Simulation summary

Sr(InxY1−x)2O4 (x = 0.375) in Pnma, No. 62, random substitutional alloy by hybrid DFT (HSE06) => calculated E_gap with SO coupling 4.62 eV
NbVO5 in Pnma, No. 62 by DFT (r2SCAN) => high-frequency dielectric constant 4.83, lowest optical phonon frequency at Γ -38 cm^-1, maximum phonon frequency ω_max at Γ (with NAC) 1049 cm^-1
half-Heusler LuPtSb in F-43m by HSE06 with spin-orbit coupling => HSE06+SOC band gap 0.17 eV, signed inversion gap at the HSE06 level (positive if normal, negative if inverted) 0.17 eV, HSE06 topological band gap 0.00 eV
Cs3MnBr7 in P4/mbm, No. 127 by r²SCAN+U+rVV10 => Curie point temperature 32 K, magnetic ordering temperature in the mean-field approximation 75 K, Curie-Weiss temperature θCW 75 K, magnon energy bandwidth 26 meV
ZnCr2O7 (zinc dichromate) in P21, No. 4 by DFT (r2SCAN) => volume per atom 16.3 Å³/atom
Y2O2Se in P-3m1, -3% uniaxial strain along [11-20] by DFT-PBEsol => strain energy Es 7.716 meV per atom, uniaxial stress (+ tensile, − compressive) -4.843 GPa
La4Rh2Pd5 in P2/m, No. 10 by DFT (r2SCAN) => electric field gradient Vzz at Rh 11.1 ×10²¹ V/m², Rh quadrupolar asymmetry parameter ηQ 0.53
TlAgMoCl6 in P21, No. 4 by r²SCAN+U+rVV10 => E_hull 54 meV per atom, density ρ 4.47 g/cm3, E_form (SOC) -0.978 eV per atom
HfTi2Pt4Sb4 in I-42m, No. 121 by DFT (r2SCAN) => 298 K rms displacement ⟨u_c²⟩^(1/2) of hafnium atoms 0.064 Å, rms displacement of Hf perpendicular to c at 298 K 0.063 Å, 298 K rms displacement ⟨u_c²⟩^(1/2) of titanium atoms 0.071 Å, rms displacement of Ti perpendicular to c at 298 K 0.070 Å, 298 K rms displacement ⟨u_c²⟩^(1/2) of platinum atoms 0.071 Å, rms displacement of Pt perpendicular to c at 298 K 0.070 Å
La2Ir4PdAs3 in P-4m2, No. 115 by DFT (r2SCAN) => volume per atom 18.7 Å³/atom
Rb5AuO2Te in P4/mmm, No. 123 by DFT-PBEsol (remark: without LO-TO splitting) => highest-frequency Γ mode without LO–TO splitting 587 cm^-1
B33 ZrNi in Cmcm by LAK => a 3.298 Å, cell length b 10.214 Å, c 4.121 Å; vs measured: a = 3.262, b = 9.972, c = 4.103 Å (orthorhombic Cmcm, 300 K, powder XRD, on the paper's own axes)